Benchmark for Na4Cr3UO14 (P-1)

Volume
- calculated, r²SCAN: 14.38 Å³/atom
- calculated, r2SCAN+rVV10: 13.88 Å³/atom
- experiment: 14.53 Å³/atom (diffraction)